{"compound": "AsLa2S", "space_group": "P4/mmm, tetragonal", "method": "r²SCAN", "S(298.15 K) [J/(mol K)]": 145.64}
{"compound": "Co2AlSi2", "space_group": "P-3m1", "method": "r²SCAN", "S(298.15 K) [J/(mol K)]": 104.85}
{"compound": "CaO (quicklime)", "space_group": "P6_3/mmc, hexagonal", "method": "r²SCAN", "S(298.15 K) [J/(mol K)]": 39.48, "expt.": "CaO (Fm-3m): standard entropy 39.75 J/(mol K)"}
{"compound": "AgScS2", "space_group": "P3m1", "method": "GGA-PBEsol", "S(298.15 K) [J/(mol K)]": 141.76, "directionally averaged long-wavelength refractive index": 2.984}
{"compound": "B2BiP", "space_group": "R3m, rhombohedral", "method": "r²SCAN", "S(298.15 K) [J/(mol K)]": 72.44}
{"compound": "Nb-W compound NbW3", "space_group": "P4/mmm, tetragonal", "method": "GGA-PBEsol", "S(298.15 K) [J/(mol K)]": 126.68}
{"compound": "IrPt2", "space_group": "P-3m1", "method": "r²SCAN", "S(298.15 K) [J/(mol K)]": 120.84}
{"compound": "B2CS", "space_group": "I-42d, tetragonal", "method": "r²SCAN", "S(298.15 K) [J/(mol K)]": 28.216}
{"compound": "TiAl3 (titanium trialuminide)", "space_group": "P6_3/mmc, hexagonal", "method": "r²SCAN", "S(298.15 K) [J/(mol K)]": 91.12, "expt.": "TiAl3 (γ, I4/mmm): standard entropy 94.6 J/(mol K) (298 K)"}
{"compound": "Hf2N2S", "space_group": "P-3m1, trigonal", "method": "PET-OMAD-S (machine-learned potential)", "S(298.15 K) [J/(mol K)]": 110.00}
{"compound": "WMoRh2", "space_group": "P4/mmm", "method": "GGA-PBEsol", "S(298.15 K) [J/(mol K)]": 128.96}
{"compound": "WZ indium phosphide (InP)", "method": "GGA-PBEsol", "S(298.15 K) [J/(mol K)]": 64.96, "expt.": "InP (F-43m): standard entropy 59.8 J/(mol K) (298.15 K, evaluated compilation)"}
{"compound": "L10 PtV", "method": "GGA-PBEsol", "S(298.15 K) [J/(mol K)]": 63.42}
{"compound": "Ga2BAs3", "space_group": "P3m1", "method": "GGA-PBEsol", "S(298.15 K) [J/(mol K)]": 168.90}
{"compound": "hcp Sr", "space_group": "P63/mmc", "method": "GGA-PBEsol", "S(298.15 K) [J/(mol K)]": 54.62, "expt.": "Sr (Fm-3m): standard entropy 54.4 J/(mol K) (298 K)"}
{"compound": "MgSnN2 (magnesium tin nitride)", "space_group": "P3m1, trigonal", "method": "GGA-PBEsol", "S(298.15 K) [J/(mol K)]": 73.28}